[r²SCAN] TmIr2 in Fd-3m (remark: 4f levels left out): hull distance = 14 meV atom⁻¹, density of states at the Fermi level = 0.54 per eV per atom, band-structure Sommerfeld coefficient γ_band = 3.81 mJ/(mol K²), calculated density = 17.58 g/cm3, formation enthalpy with spin-orbit coupling = -0.951 eV per atom
[r2SCAN, harmonic, at constant volume] tetragonal Hf2TaSi2 in P4/mbm, tetragonal, element: Hf: isochoric heat capacity at 298 K from r2SCAN harmonic lattice dynamics = 111.0 J/(mol K)
[r²SCAN] monoclinic Ca3Mg7Ga4 in C2/m, monoclinic: hull distance = 2 meV atom⁻¹, cohesive energy Ec = 2.41 eV per atom, density of states at the Fermi level = 0.42 per eV per atom, band-structure Sommerfeld coefficient γ_band = 13.7 mJ/(mol K²), calculated density = 2.90 g/cm3
[r²SCAN] orthorhombic Ba2IrZn in Amm2, orthorhombic: hull distance = 75 meV atom⁻¹, cohesive energy Ec = 3.42 eV per atom, density of states at the Fermi level = 0.62 per eV per atom, band-structure Sommerfeld coefficient γ_band = 5.88 mJ/(mol K²), calculated density = 6.99 g/cm3, formation enthalpy with spin-orbit coupling = -0.230 eV per atom
[r2SCAN+rVV10] melt-quenched amorphous Hf26.7Mg6.8Al2.5O64 (remark: a learned potential made the glass): phonon contribution to the entropy at 300 K = 2.33 k_B per atom, zero-point energy = 69.4 meV atom⁻¹
[r²SCAN] monoclinic Hf4Co2Ga5 in P2/m, monoclinic: hull distance = 86 meV atom⁻¹, cohesive energy Ec = 4.92 eV per atom, density of states at the Fermi level = 0.41 per eV per atom, band-structure Sommerfeld coefficient γ_band = 10.7 mJ/(mol K²), calculated density = 10.61 g/cm3, formation enthalpy with spin-orbit coupling = -0.460 eV per atom
[r²SCAN] orthorhombic LiNb2O4 in Pnnm, orthorhombic: hull distance = 103 meV atom⁻¹, cohesive energy Ec = 6.27 eV per atom, density of states at the Fermi level = 0.46 per eV per atom, band-structure Sommerfeld coefficient γ_band = 7.56 mJ/(mol K²), calculated density = 5.44 g/cm3
[r²SCAN] FeRuIr2 in I4/mmm: hull distance = 71 meV atom⁻¹, cohesive energy Ec = 6.36 eV per atom, density of states at the Fermi level = 0.87 per eV per atom, band-structure Sommerfeld coefficient γ_band = 8.24 mJ/(mol K²), calculated density = 16.56 g/cm3, formation enthalpy with spin-orbit coupling = -0.060 eV per atom
[PET-MAD, harmonic, at constant volume, on a structure that the potential relaxed and DFT didn't] hexagonal Zr2Zn2Sn in P-62m, hexagonal: harmonic phonon heat capacity at 298 K calculated with a machine-learned potential = 119.5 J/(mol K)
[r2SCAN+rVV10] 2H-MoS2 in P63/mmc: V(300 K) = 18.22 Å³ per atom, ρ(300 K) = 4.86 g/cm3, static-lattice bulk modulus = 40 GPa, bulk modulus B at 0 K = 39 GPa, bulk modulus B at 300 K = 37 GPa, heat capacity Cp at 300 K = 62.7 J/(mol K); vs experiment: volume 17.86 Å³/atom (diffraction), density 5.06 g/cm³ (molybdenite), bulk modulus 53.4 GPa, heat capacity 15.2 cal/(mol K) (298 K)
[GGA-PBEsol] trigonal ordered CdSe0.5Te0.5 in P3m1, trigonal: minimum optical phonon frequency ω_min at the Γ point (imaginary modes negative) = 31.29 cm^-1, orientation-averaged linear thermal expansion coefficient αL(300 K) = 4.206 ppm/K, linear thermal expansivity normal to the c-axis at 300 K = 5.106 ppm/K, CTE ∥ c at 300 K = 2.406 ppm/K, thermodynamic Grüneisen parameter γth at 300 K = 0.448, heat capacity at 300 K under constant pressure = 48.54 J/(mol K)
[r²SCAN] tetragonal Nb5Rh4Cu in P4/mmm, tetragonal: hull distance = 50 meV atom⁻¹, cohesive energy Ec = 6.11 eV per atom, density of states at the Fermi level = 0.85 per eV per atom, band-structure Sommerfeld coefficient γ_band = 20.1 mJ/(mol K²), calculated density = 10.07 g/cm3
[r2SCAN, harmonic] trigonal LaTiSbO6 in P312, trigonal: band-edge frequency ratio f_upper/f_lower of the first phononic bandgap calculated with r2SCAN (1 if no gap exists) = 1.04, zero-point energy (r2SCAN) = 67.4 meV atom⁻¹, r²SCAN-calculated S_vib at 298 K = 177.3 J/(mol K)
[r²SCAN] tetragonal Hf3MnPt12 in P4/mmm, tetragonal: hull distance = 0.0 meV atom⁻¹, cohesive energy Ec = 6.66 eV per atom, density of states at the Fermi level = 0.43 per eV per atom, band-structure Sommerfeld coefficient γ_band = 16.0 mJ/(mol K²), calculated density = 19.23 g/cm3, formation enthalpy with spin-orbit coupling = -0.974 eV per atom
[r²SCAN] tetragonal PtTl2 in I4/mcm, tetragonal: hull distance = 25 meV atom⁻¹, cohesive energy Ec = 3.39 eV per atom, density of states at the Fermi level = 0.36 per eV per atom, band-structure Sommerfeld coefficient γ_band = 2.58 mJ/(mol K²), calculated density = 14.8 g/cm3, formation enthalpy with spin-orbit coupling = -0.073 eV per atom
[r²SCAN] hexagonal SrAl2P2 in P6_3/mmc, hexagonal: Cv(50 K) = 20.5 J/(mol K), Cv(100 K) = 56.5 J/(mol K), Cv(200 K) = 96.0 J/(mol K), Cv(298 K) = 110.0 J/(mol K), Cv(600 K) = 120.5 J/(mol K), Cv(1000 K) = 123.5 J/(mol K)